Calculated properties

When Mg2Pd5In (Pbam, no. 55) is calculated with DFT (r2SCAN), the computed band gap is 0.00 eV.
When TaIrSe4 (Cm, no. 8) is calculated with hybrid DFT (HSE06), the computed band gap is 0.87 eV.
When YAu2In (P63/mmc, no. 194) is calculated with hybrid DFT (HSE06), the computed band gap is 0.00 eV.
When ZnNiTi(PO4)3 (R3c, no. 161) is calculated with hybrid DFT (HSE06), the computed band gap is 0.86 eV.
We ran QSGW on chalcopyrite CdGeAs2 (I-42d) (on the r2SCAN+rVV10 structure) and found that its computed band gap is 0.66 eV. Measurements on it find a band gap of 0.57 eV.
We ran hybrid DFT (HSE06) on Cs2CdGe3S8 (P212121, no. 19) (on the r2SCAN+rVV10 structure) and found that its computed band gap is 3.44 eV. Experiment gives it a band gap of 3.38 eV (orthorhombic).
We ran hybrid DFT (HSE06) on HgSbO2F (P21/m, no. 11) and found that its computed band gap is 2.07 eV.
When BaPbCl4 (P4/mmm, no. 123) is calculated with QSGW, the computed band gap is 5.89 eV.